compound, space group, system, method, remark, result, measured
rhombohedral Sr3LuScO6 (strontium lutetium scandium oxide), #167, -, an estimate of Ce³⁺'s light (PBEsol ΔSCF and a learned potential's force constants), -, estimated Stokes shift of Ce³⁺ 0.19 eV; estimated width of each of Ce³⁺'s two emission bands at 300 K 189 meV, -
rhombohedral Ca2LaNbO6 (calcium lanthanum niobium oxide), #146, "substitutional F impurity at the O site, 9b (0.07, 0.67, 0.28)", DFT-HSE06, further charges may be stable, transition level above valence band (+1/0) 4.51 eV; transition level below conduction band (+1/0) 0.81 eV, -
ZrRe3N6, P63/mcm, -, DFT-r2SCAN, -, density 10.61 g/cm³; energy above competing phases -69 meV/atom; cohesive energy 6.24 eV/atom; states at Fermi level 0.40 per eV per atom, -
orthorhombic La3VO6 (lanthanum vanadium oxide), #36, "(221) surface plane, outermost layer 2 O, subsurface O and LaVO2 and, on the other side, outermost layer O, subsurface O and O", r²SCAN+U, -, mean surface energy 0.79 J/m²; filled surface states above valence top 0.39 eV; mean tensile surface stress averaged over directions 0.8 N/m, -
rhombohedral TlBe2(BO3)F2, #155, -, r²SCAN shifted to the HSE06 gap with spin–orbit coupling, -, onset of direct absorption at 1 per μm 6.28 eV; computed onset above band gap 0.89 eV; onset of direct absorption at 10 per μm 6.33 eV; direct absorption at 589 nm 0.00 per μm; efficiency of an ideal solar cell 0.5 μm thick by direct absorption 0.0 %, -
cubic ScVFe4 intermetallic, #216, -, DFT-r2SCAN, -, site moments (Sc) -0.46 μB; site moments (V) -2.45 μB; site moments (Fe) 2.55 μB, -
C4H2N10O7, Pc, at 3 GPa, SOGGA11, -, computed band gap 2.1 eV, -
(010)-oriented triclinic C7H5LaO7S surface, #2, "outermost layer O, subsurface 2 H, from the bulk band edges", r²SCAN+rVV10, -, surface ionization energy 6.7 eV, -
hexagonal U2Nb intermetallic, #191, -, DFT-r2SCAN, -, lowest optical phonon at the zone centre (negative if imaginary) 109.9 cm⁻¹, -
ScPd3Ga3, R-3, -, DFT-r2SCAN, -, quadrupole coupling size (Pd) 84.0 MHz; highest NQR line (Pd) 24.8 MHz; field gradient Vzz (Ga) 6.53 ×10²¹ V/m²; field gradient's asymmetry (Ga) 0.23; quadrupole coupling size (Ga) 27.0 MHz; highest NQR line (Ga) 13.6 MHz, -
EuRhF6, Fm-3m, -, DFT-r2SCAN, -, mean Bader basin volume (Eu) 16.1 Å³; mean Bader basin volume (Rh) 11.7 Å³; mean Bader basin volume (F) 16.4 Å³, -
monoclinic Ca2Zn3Al intermetallic, #8, -, DFT-r2SCAN, -, computed band gap 0.0 eV, -
orthorhombic Sr2NiAgAs4 (strontium nickel silver arsenide), #38, -, DFT-r2SCAN, -, permittivity at 633 nm (ε1) -0.64; permittivity at 633 nm (ε2) 8.7, -
"cubic Ag(111) on a tetragonal SnO2(110) substrate, lattice match 4", -, -, r²SCAN+rVV10 with HSE06 band edges, this method failed a lab check: a barrier's change between two metals on one substrate, electron barrier -0.196 eV; hole barrier 3.05 eV, "Ag on SnO2: Schottky barrier for electrons 0.65 eV (298 K, photoresponse)"
cubic Pt(100)/orthorhombic SrZrO3(101) junction, -, -, r²SCAN+rVV10, -, shortest distance across 2.07 Å; interface dipole 1.80 eV, -
orthorhombic BaCu2HfSe4 (barium copper hafnium selenide), #23, "(010) surface plane, 11.5 Å thick film", DFT-HSE06, -, computed smallest direct gap 2.482 eV, -